DFT results

- B3 BeSe: PBEsol coefficient of linear expansion at room temperature averaged over the three principal axes 6.674 10⁻⁶/K, Grüneisen parameter at room temperature 0.830, molar heat capacity at constant pressure and 300 K 39.48 J/(mol K), entropy at 298.15 K 43.26 J/(mol K)
- Ca$_{3}$Au$_{3}$SnAs$_{2}$ [#189]: PBEsol, quasi-harmonic to first order, at constant pressure heat capacity at constant pressure at 300 K by PBEsol 226.8 J/(mol K)
- Pa$_{3}$Ir$_{3}$Sb$_{4}$ [#220], element: Sb: r2SCAN, harmonic r2SCAN ratio of the top to the bottom of the first phonon gap (1 if gapless) 1, zero-point energy (r2SCAN) 22.0 meV per atom, S$_{vib}$(298 K, r2SCAN) 411 J/(mol K), average vibrational frequency of Sb (r2SCAN) 142 1/cm, r²SCAN average force constant of antimony 156 N/m, square root of the one-axis MSD of antimony atoms at 0 K calculated with the r²SCAN functional 0.0335 angstrom
- Ti$_{2}$InC [#194], element: In: PET-MAD, harmonic (on a structure that the potential relaxed and DFT didn't) upper-to-lower edge frequency ratio of the lowest phonon band gap (machine-learning potential, 1 if no gap) 1.04, vibrational zero-point energy calculated with a machine learning force field 56.4 meV per atom, vibrational entropy at 298 K from a machine-learning potential 91.6 J/(mol K), harmonic vibrational heat capacity at T = 298 K using a machine-learning force field (MLFF) 81.2 J/(mol K), centroid of the In partial VDOS from a machine-learned force field (MLFF) 116 1/cm, rms displacement of In along one axis at 298 K from a machine-learned potential 0.077 angstrom
- Tl2Zr(BO3)2 [R-3m], temperature: 300: self-consistent phonons (a learned potential corrected by r2SCAN+rVV10, on DFT's structure as the potential relaxed it when warm) vibrational entropy at room temperature from SCPH with an r2SCAN-corrected machine-learning potential 260 J/(mol K), dynamical stabilization temperature (SCPH, r2SCAN-corrected potential) 0.0 K, anharmonicity measure σ^A at room temperature without zero-point motion (SCPH, r2SCAN-corrected potential) 0.26
- InTaS$_{3}$I [#36]: PET-OMat, harmonic, on a structure that the potential relaxed and DFT didn't upper-to-lower edge frequency ratio of the lowest phonon band gap (machine-learning potential, 1 if no gap) 1.25, vibrational zero-point energy calculated with a machine learning force field 33.2 meV per atom, vibrational entropy at 298 K from a machine-learning potential 222.0 J/(mol K)
- CaAl$_{2}$ThO$_{6}$ [#31]: PBEsol, quasi-harmonic to first order, at constant pressure, with the electrons' part, if any heat capacity at constant pressure at 300 K by PBEsol 188 J/(mol K)
- AgP2 [P21/c]: a learned potential, quasi-harmonic to first order, at constant pressure, on a structure that the potential relaxed and DFT didn't MLIP-predicted specific heat at constant pressure at room temperature 66.0 J/(mol K); vs expt.: heat capacity 72.6 J/(mol K) (298.15 K)
- Ba$_{2}$SrAl$_{3}$Si$_{3}$H$_{3}$ [#146]: PET-OMAD-S (machine-learned potential) coefficient of linear expansion at room temperature averaged over the three principal axes 14.50 10⁻⁶/K, Grüneisen parameter at room temperature 1.315, molar heat capacity at constant pressure and 300 K 225.1 J/(mol K), entropy at 298.15 K 285.0 J/(mol K)
- B2 GaRu: PBEsol coefficient of linear expansion at room temperature averaged over the three principal axes 10.42 10⁻⁶/K, Grüneisen parameter at room temperature 2.384, molar heat capacity at constant pressure and 300 K 49.24 J/(mol K), entropy at 298.15 K 65.94 J/(mol K)
- O3-NaCoO$_{2}$ [#166]: PET-OMAD-S (machine-learned potential) frequency of the lowest Γ-point optical mode (negative values denote imaginary frequencies) 195.8 1/cm, coefficient of linear expansion at room temperature averaged over the three principal axes 9.038 10⁻⁶/K, α$_{⊥c}$(300 K) -0.033 10⁻⁶/K, linear expansion coefficient α$_{∥c}$ at room temperature 27.18 10⁻⁶/K, Grüneisen parameter at room temperature 1.206, molar heat capacity at constant pressure and 300 K 75.76 J/(mol K); vs expt.: linear thermal expansion coefficient 9.8 10⁻⁶/K (O3-type layered, powder, in the basal plane, 300 K, temperature-dependent synchrotron XRD), linear thermal expansion coefficient 17.1 10⁻⁶/K (O3-type layered, powder, along c, 300 K, temperature-dependent synchrotron XRD)
- δ′-NbN [#194]: PET-OMAD-S (machine-learned potential) frequency of the lowest Γ-point optical mode (negative values denote imaginary frequencies) 184.9 1/cm, coefficient of linear expansion at room temperature averaged over the three principal axes 5.780 10⁻⁶/K, α$_{⊥c}$(300 K) 8.778 10⁻⁶/K, linear expansion coefficient α$_{∥c}$ at room temperature -0.217 10⁻⁶/K, Grüneisen parameter at room temperature 1.717, molar heat capacity at constant pressure and 300 K 37.72 J/(mol K); vs expt.: NbN (cubic, Fm-3m): linear thermal expansion coefficient 10.1 10⁻⁶/K (293 to 1273 K); NbN (phase not stated): linear thermal expansion coefficient 10.1 10⁻⁶/K (293 to 543 K), heat capacity 38.99 J/(mol K) (298.15 K)
- SrAcO$_{2}$I [#63], temperature: 300: self-consistent phonons (a learned potential corrected by r2SCAN, on DFT's structure as the potential relaxed it when warm) vibrational contribution to the free energy at room temperature by SCPH with an interatomic potential corrected to the r2SCAN level -21.9 meV per atom, vibrational entropy at room temperature from SCPH with an r2SCAN-corrected machine-learning potential 174.5 J/(mol K), dynamical stabilization temperature (SCPH, r2SCAN-corrected potential) 0.0 K
- MgAgSn [#216]: PBEsol frequency of the lowest Γ-point optical mode (negative values denote imaginary frequencies) 141.2 1/cm, coefficient of linear expansion at room temperature averaged over the three principal axes 16.27 10⁻⁶/K, Grüneisen parameter at room temperature 1.749, molar heat capacity at constant pressure and 300 K 74.46 J/(mol K), entropy at 298.15 K 116.67 J/(mol K)
- Cu$_{3}$BeI$_{5}$ [#1]: a learned potential, harmonic, on a structure that the potential relaxed and DFT didn't upper-to-lower edge frequency ratio of the lowest phonon band gap (machine-learning potential, 1 if no gap) 2.16, vibrational zero-point energy calculated with a machine learning force field 25.1 meV per atom, vibrational entropy at 298 K from a machine-learning potential 388.8 J/(mol K)
- KNaTe [#129]: PET-OMAD-S (machine-learned potential) frequency of the lowest Γ-point optical mode (negative values denote imaginary frequencies) 56.71 1/cm, coefficient of linear expansion at room temperature averaged over the three principal axes 31.51 10⁻⁶/K, α$_{⊥c}$(300 K) 35.08 10⁻⁶/K, linear expansion coefficient α$_{∥c}$ at room temperature 24.38 10⁻⁶/K, Grüneisen parameter at room temperature 1.323, molar heat capacity at constant pressure and 300 K 75.81 J/(mol K)